Computed values

[r²SCAN] trigonal TiSiC₂ [P3m1], uniaxial strain ∥ [11̄00]: +1% (remark: doubtful: the k-points may have missed a band edge, or a crossing of bands): theoretical min. direct gap = 1.257 eV
[HSE06@PBE] zircon-type LuPO4 [I41/amd], at 12 GPa: theoretical min. direct gap = 8.550 eV [measured: LuPO4 (I41/amd) at ambient pressure: optical gap = 8.6 eV (host exciton creation energy)]